r2SCANh predicts that Ir1 Nb1 O40 Sn14 Ti4 [P-1] has a net magnetization of 0.0 μB/atom. r2SCAN predicts that MoPd12In3 [P4/mmm] has a net magnetization of 0.0 μB/atom. HSEsol predicts that Ba1 Gd2 O5 Zn1 [Pnma] (remark: in its own antiferromagnetic order) has a net magnetization of 0.0 μB/atom. r2SCAN predicts that Al1 Ni1 S7 Y3 [P6_3] has a net magnetization of 0.0 μB/atom. r2SCAN gives Fe1 Ge1 Ta1 [P-62m] a net magnetization of 0.0 μB/atom. r2SCAN gives Ir2 Ni1 [P-3m1] ([11-20] axis strained by +2%, remaining dimensions unchanged) a net magnetization of 0.2 μB/atom. r2SCAN predicts that V2O2(CN2) [P-3m1] has a net magnetization of 0.6 μB/atom. In experiments on CeSb (field-aligned paramagnetic phase above the 1/3 plateau, Fm-3m), the saturation moment per atom is 1 μB (single crystal, SQUID magnetometry). r2SCAN+rVV10 predicts that CeSb [P4/mmm] has a net magnetization of 0.0 μB/atom. r2SCAN+rVV10 gives Mg1 P2 Ra1 Sr1 [Cmc2_1] a net magnetization of 0.0 μB/atom. r2SCAN+U predicts that K2NaFeO3 [Cmme] has a net magnetization of 0.0 μB/atom. r2SCAN gives B4 Ca1 Rh6 Y1 [Pmmm] a net magnetization of 0.0 μB/atom. r2SCAN gives Ba2 S5 Y2 [Pbam] a net magnetization of 0.0 μB/atom. r2SCAN predicts that La4RhCu3 [Pmm2] has a net magnetization of 0.1 μB/atom. r2SCAN predicts that C1 Cr4 N1 Zn2 [P-3m1] has a net magnetization of 0.0 μB/atom. r2SCAN+rVV10 gives CsLi2OsCl8 [P-1] a net magnetization of 0.0 μB/atom. rMS-RPBEl gives NiAu [P4/nmm] (at 8 GPa) a net magnetization of 0.3 μB/atom.